- amorphous Zn67Sn33 oxide: r²SCAN+rVV10 (remark: a learned potential made the glass) 300 K min. thermal conductivity (Cahill-Pohl) 0.98 W/mK, high-T Cahill-Watson-Pohl minimum thermal conductivity 1.1 W/mK, v_L 5.27 km/s, transverse acoustic velocity 2.67 km/s
- PdGaCrO6 [P42nm, No. 102]: r2SCAN u_rms,∥c(O, 298 K) 0.060 angstrom, 298 K rms displacement ⟨u_⊥c²⟩^(1/2) of oxygen atoms 0.073 angstrom
- β-Li3VO4: HSE06 theoretical E_g 5.75 eV [measured: optical gap 3.87 eV (single crystal, UV-visible transmission edge)]
- La2TaRh3Ge4 [P-4m2, No. 115]: r2SCAN DOS at E_F 0.65 per eV per atom
- (110)-oriented Zr5Ni4Al surface [P4/m, No. 83], outermost layer ZrAl, subsurface Zr and, on the other side, outermost layer Zr, subsurface Ni: r2SCAN γ_avg 2.16 J m⁻², average isotropic surface stress (positive = tensile) 1.5 N/m
- Ti3TaIn2 [P4/mmm, No. 123]: r2SCAN G 54.5 GPa, elastic modulus (E) 140 GPa, Poisson's ratio ν 0.29, ρ 8.25 g/cm³, bulk modulus −V(∂P/∂V) 110 GPa, universal elastic anisotropy index 1.8
- Li3MnRhO6 [C2]: HSE06 theoretical direct band gap 1.49 eV
- RbCuSb2Cl8 [P-1], 121Sb Mössbauer spectrum: r²SCAN+rVV10 Sb isomer shift relative to InSb -7.17 mm/s, quadrupole coupling eQV_zz at the Sb site 8.95 mm/s, electric field gradient V_zz at Sb -20.4 ×10²¹ V/m², antimony electric field gradient (EFG) asymmetry parameter 0.38
- Fr2In2As2O [C2/m, No. 12]: r²SCAN+rVV10 magnitude of e²qQ/h at the O site 6.87 MHz, highest zero-field quadrupole resonance frequency of the O nuclei 2.06 MHz
- YCu2 [Imma, No. 74]: r2SCAN 450 nm reflectance 46 %, 550 nm reflectance 61 %, 633 nm reflectance 74 %, 650 nm reflectance 74 %
- HfW2/Si (111) metal-semiconductor junction: r²SCAN with HSE06 band edges (remark: this method failed its lab check) Schottky barrier Φ_n 0.38 eV, Schottky barrier Φ_p 0.74 eV
- Ca2YTaN4 [P2/m, No. 10]: r2SCAN Y 4d orbital occupancy per atom 1.5, normalized first moment of the occupied Y 4d projected density of states about the VBM -2.60 eV, Ta 5d orbital occupancy per atom 2.7, normalized first moment of the occupied Ta 5d projected density of states about the VBM -3.45 eV, N 2p orbital occupancy per atom 4.4, normalized first moment of the occupied N 2p projected density of states about the VBM -2.38 eV
- amorphous B2O3-doped SiO2 (24.2 mol% B2O3): r²SCAN+rVV10 (remark: a learned potential made the glass) optical relative permittivity ε_opt 2.15, static dielectric constant ε_0 3.71
- Cu2ZnHfS4 [I-42m, No. 121]: r2SCAN normalized first moment of the occupied S 3p projected density of states about the VBM -3.68 eV
- Hf14Ti4Os15Au5 [C2/m], no spin: r2SCAN ρ 16.84 g/cm³, E_coh 7.15 eV atom⁻¹, DOS at the Fermi level 0.315 per eV per atom
- YMoN3 [P21/m, No. 11], electron transport: HSE06 + spin-orbit coupling thermoelectric power (TEP) at 600 K with doping of 1e+18 per cubic centimetre -581 uV/K, thermoelectric power (TEP) at 600 K with doping of 1e+19 per cubic centimetre -384 uV/K, thermoelectric power (TEP) at 600 K with doping of 1e+20 per cubic centimetre -198 uV/K, thermoelectric power (TEP) at 600 K with doping of 1e+21 per cubic centimetre -76 uV/K
- V2OF5 [P1, No. 1]: r²SCAN+U Curie transition temperature 35 K, magnetic ordering temperature in the mean-field approximation 217 K, paramagnetic Curie temperature θ_p 173 K, magnon energy bandwidth 169 meV
- P2/c InTaO4(110) on F-43m LuNiSb(110): r²SCAN+rVV10 with HSE06 band edges valence band discontinuity ΔE_v (positive if higher in InTaO4) -4.34 eV, conduction band discontinuity ΔE_c (positive if higher in InTaO4) 0.67 eV
- Y8AsTe4S3 [R-3m, No. 166]: r²SCAN+rVV10 DOS at E_F 0.27 per eV per atom
- HgGaAlS4 [I-4, No. 82]: r²SCAN shifted to the HSE06 gap ordinary index n_o at 589 nm (E ⊥ c) 2.52, refractive index n in the crystallographic c direction at λ = 589 nm 2.47
- Fe5Nb(PO4)6 [P1, No. 1]: r²SCAN+U elastic constant C44 54.2 GPa, elastic constant C55 47.9 GPa, elastic constant C66 49.3 GPa, elastic constant C14 -0.9 GPa, elastic constant C15 -5.5 GPa, elastic constant C16 -5.6 GPa
- Cs4FeO3 [P-1, No. 2]: r²SCAN+U+rVV10 rate of change of the band gap with pressure 164 meV/GPa, theoretical bandgap volume deformation potential α_V -4.81 eV, theoretical direct band gap deformation potential ∂E_g,dir/∂ln V -4.81 eV, normalized volume derivative of the magnetic moment, (V/M)(dM/dV) 0.11, bulk modulus −V(∂P/∂V) 29.3 GPa
- Ba2IrO4 [I4/mmm, No. 139], uniaxially strained by -1.5% along [110], zero transverse strain: HSE06 (remark: without LO-TO splitting) highest optical phonon frequency at Γ 627 cm^-1
- wurtzite ZnS [P63mc, No. 186], Zn on the S site (Zn_S): HSE06 luminescence band width at room temperature for capture of a hole by the defect with charge +1 0.45 eV